Calculated properties

1. AuHf4N3 in P63/mmc: DFT (r2SCAN) density of states at the Fermi level 0.29 per eV per atom
2. Tl2IF5 in P-1, triclinic: r2SCAN+rVV10 formation energy from the elements -1.7 eV atom⁻¹
3. cubic Sc2O3, Sc monovacancy, site 8a at 0 0 0: r2SCAN with HSE06 band edges N_unpaired (q = -2) 1, N_unpaired (q = -3) 0.00
4. Sc4RuCo2Zn in R-3m, rhombohedral: hybrid DFT (HSE06) cell volume per atom 16 Å3/atom
5. CsPS2 in R-3m, rhombohedral: DFT-PBEsol bulk elastic modulus 50 GPa
6. Na3Ca2TaO6 in Fddd, orthorhombic, holes: r2SCAN with spin–orbit coupling Seebeck coefficient S at T = 900 K and doping concentration 1e+18 cm⁻³ 866 μV/K, Seebeck coefficient S at T = 900 K and doping concentration 1e+19 cm⁻³ 668 μV/K, Seebeck coefficient S at T = 900 K and doping concentration 1e+20 cm⁻³ 470 μV/K, Seebeck coefficient S at T = 900 K and doping concentration 1e+21 cm⁻³ 272 μV/K
7. Zr6NiGa2 in P-62m, hexagonal: DFT (r2SCAN) frequency of the lowest Γ-point optical mode (negative values denote imaginary frequencies) 108.4 cm^-1
8. La6FeSn2 in Fm-3m: DFT (r2SCAN) CIELAB lightness L* 76, color coordinate a* -3, colour coordinate b* -3, CIE 1976 a,b chroma 4
9. TiTa5C3 in C2/m, (10-1) surface, ending in TiTa2 over Ta6C6: DFT (r2SCAN) tensile surface stress τ averaged over in-plane directions 2.0 N/m
10. VRh in P2/m, -1% biaxial strain in the (001) plane: DFT (LDA) cell volume per atom 13 Å3/atom; vs experiment: unstrained VRh (P4/mmm): volume 13.58 Å³/atom (diffraction)
11. ScZrNi2Sn2 in R3m, rhombohedral: DFT (r2SCAN) shortest Zr–Ni distance 2.63 Å, shortest Ni–Sn distance 2.64 Å, shortest Sc–Ni distance 2.66 Å
12. FeCo5 (10-10) in P-3m1, trigonal, 6.8 Å film: hybrid DFT (HSE06) (remark: doubtful: the cells may differ in a second way, such as a distortion that only some of them made, so their differences needn't come from the stated change) electronic density of states near the Fermi level (within about 0.2 eV) 0.248 states/eV per atom, degree of spin polarisation around EF -15.79 %, largest on-site spin moment 3.126 μ_B
13. Mg2Ga4Sn (100) in I4/mmm, tetragonal: DFT (r2SCAN) γ_surf 0.7 J/m2
14. MgLi2SnSe4 in I-4, tetragonal: hybrid DFT (HSE06) computed Eg^dir 2.819 eV, directionally averaged hole effective mass (harmonic mean) 0.603 m0; vs experiment: MgLi2SnSe4 (orthorhombic diamond-like, Pmn21): band gap 2.62 eV (powder, 300 K, UV-vis-NIR diffuse reflectance)
15. NaCeSe2 in R-3m, rhombohedral: r2SCAN+rVV10 effective hole mass parallel to the ab plane 26 m0
16. Y6CP2Te3 in C2/m, monoclinic: DFT (r2SCAN) CIELAB lightness L* 64, color coordinate a* -2, colour coordinate b* 2, CIE 1976 a,b chroma 3
17. LaAg3Al2 in Cmcm, orthorhombic: DFT (r2SCAN) number of 5d electrons per lanthanum atom in filled states 2.1, centroid of the occupied La 5d PDOS (EF = 0) -2.01 eV, number of 4f electrons per lanthanum atom in filled states 0.1, centroid of the occupied La 4f PDOS (EF = 0) -1.72 eV, number of 4d electrons per silver atom in filled states 9.7, centroid of the occupied Ag 4d PDOS (EF = 0) -5.47 eV
18. Y3ONS2 in C2/m, monoclinic, O monovacancy, in the growth that favours it most: r2SCAN with HSE06 band edges (remark: further charges may be stable) defect formation energy at the valence band maximum (q = +2) -3.84 eV, defect formation energy at the valence band maximum (q = +1) -1.87 eV, defect formation energy at the valence band maximum (q = 0) 0.87 eV
19. BaSr3Ti4O12 (101) in P4/mmm, tetragonal, top layer a half-occupied layer of BaO, then TiO2, from the bulk band edges: hybrid DFT (HSE06) surface ionization energy 5.6 eV
20. CaScMg4 in C2/m, monoclinic: DFT (r2SCAN) plasma frequency 4.12 eV, root-mean-square Fermi velocity 5.28 ×10⁵ m/s, electrical resistivity times electron MFP 16.1 ×10⁻¹⁶ Ω m², minimum plasma energy ħω_p 3.91 eV, highest plasma frequency ωp in any direction 4.22 eV, product of resistivity and electron mean free path along the most favourable axis 14.0 ×10⁻¹⁶ Ω m²
21. Zn5Al3 in R-3m, rhombohedral: DFT (r2SCAN) plasma frequency 10.27 eV, root-mean-square Fermi velocity 15.0 ×10⁵ m/s, electrical resistivity times electron MFP 7.18 ×10⁻¹⁶ Ω m², minimum plasma energy ħω_p 9.36 eV, highest plasma frequency ωp in any direction 10.70 eV, product of resistivity and electron mean free path along the most favourable axis 6.71 ×10⁻¹⁶ Ω m²
22. Fe2Ti3Sn(PO4)6 in P1, triclinic: r2SCAN+U ⟨V_Bader⟩(Fe) 11.4 Å3, ⟨V_Bader⟩(Ti) 7.6 Å3, ⟨V_Bader⟩(Sn) 9.6 Å3, ⟨V_Bader⟩(P) 2.8 Å3, ⟨V_Bader⟩(O) 15.5 Å3
23. Pd6In2Sb in P-62m, hexagonal: DFT (r2SCAN) ρ × λ (worst axis) 16.8 ×10⁻¹⁶ Ω m²
24. purple plague (AuAl2), Mg on the Al site, 12.5% Mg: MS2 (remark: doubtful) electronic density of states near the Fermi level (within about 0.4 eV) 0.369 states/eV per atom
25. CoCu5 in C2/m, monoclinic: MACE-MPA-0 (machine-learned potential) formation energy from the elements 0.1 eV atom⁻¹
26. MgZrZnIn in Pmmm: DFT (r2SCAN) Zr 4d PDOS at EF (states/eV/Zr atom) 1.00, Zn 3d PDOS at EF (states/eV/Zn atom) 0.009, In 5s PDOS at EF (states/eV/In atom) 0.004, In 5p PDOS at EF (states/eV/In atom) 0.16
27. InGeS3 (20-1) in C2/m, monoclinic, top layer S, then InS, from the bulk band edges: hybrid DFT (HSE06) surface ionization energy 6.0 eV
28. TiVRuSn (110) in F-43m, cubic, 8.9 Å film: DFT (r2SCAN) work function Φ 4.3 eV
29. PrTm3S6 in P21/m: DFT (r2SCAN) bulk elastic modulus 80 GPa
30. TaNbSn4 in I422, tetragonal: hybrid DFT (HSE06) bulk elastic modulus 112 GPa
31. YFeCoP2 in I-4m2, tetragonal: DFT (r2SCAN) centroid of the occupied P 3p PDOS (EF = 0) -5.14 eV
32. NiPdV2O8 in P-3m1, trigonal: r2SCAN+U B/G 2.92, P-wave velocity VP 6.29 km/s, transverse sound velocity 3.05 km/s, average speed of sound 3.43 km/s, TD 441 K, theoretical minimum κL 1.3 W m-1 K-1